First-principles data

rhombohedral Cd7 S6 Se1 (R3m, No. 160) by BEEF-vdW => average volume per atom 27 Å³ per atom
orthorhombic B4 Co2 Mn1 (Immm, No. 71), 90° spiral spin structure by LDA => average volume per atom 7 Å³ per atom
rhombohedral Ba1 Cu1 Ga1 Pd1 (R3m, No. 160) by LDA => average volume per atom 22 Å³ per atom
monoclinic C1 Ga2 Mn2 Sc2 (C2/m, No. 12), biaxially strained by -1.6% in the (001) plane by MACE-MPA-0 (machine-learned potential) => average volume per atom 14 Å³ per atom
cubic Ba2 O6 Pd1 Ti1 (Fm-3m, No. 225) by r²SCAN => average volume per atom 13 Å³ per atom
cubic PtS2 (platinum disulphide) (Fd-3m, No. 227) by AM05 => average volume per atom 21 Å³ per atom; vs expt.: PtS2 (P-3m1): volume 18.26 Å³/atom (diffraction)
orthorhombic Al1 As1 Ga6 Sb6 (Imm2, No. 44), +1% uniaxial strain parallel to [100] by HSE => average volume per atom 28 Å³ per atom
tetragonal Fe4 Ge1 Si1 V2 (P4/mmm, No. 123) by r²SCAN => average volume per atom 12 Å³ per atom
tetragonal Al1 Ba1 Cu1 Si2 (I-4m2, No. 119), +0.8% uniaxial strain parallel to [001] by r2SCAN+SOC => average volume per atom 20 Å³ per atom
rhombohedral Li2 Mg15 Sr2 (R-3m, No. 166) by r²SCAN => average volume per atom 26 Å³ per atom
orthorhombic Cl1 F3 K2 Pd1 (Amm2, No. 38) by GGA-PBEsol => average volume per atom 20 Å³ per atom
trigonal Ca1 Cl6 Cs1 Sb1 (P312, No. 149), biaxially strained by +1% in the (0001) plane by revTPSS => average volume per atom 38 Å³ per atom
monoclinic Ag2 F8 Zn3 (C2/m, No. 12) by r²SCAN => average volume per atom 14 Å³ per atom
MgZrCoRh (P-42m) by HSEsol+SOC => average volume per atom 15 Å³ per atom
MoW3 (Immm) by LDA => average volume per atom 15 Å³ per atom
CuP3 (R3m), no spin by r2SCAN+rVV10 => average volume per atom 17 Å³ per atom